C4H8N10O8 in P-1 was studied in rVV10, where its volume equals 9.7 Å³/atom. Experimentally, C4H8N10O8 (P-1) has a volume of 9.79 Å³/atom (296 K, diffraction).
Within PET-MAD-S 1.6 (machine-learned potential), Chevrel-phase Mo₃Te₄ (+1.6% (11-20) biaxial strain) is found to have a volume of 26.8 Å³/atom. In experiments on unstrained Mo3Te4 (R-3), the volume is 24.94 Å³/atom (293 K, diffraction).
Ti₃GeN₂ in P6₃/mmc was studied in r2SCAN meta-GGA, where its volume equals 11.6 Å³/atom.
Within r2SCAN meta-GGA, Ti₃As₂ in Pnma is found to have a volume of 16.6 Å³/atom.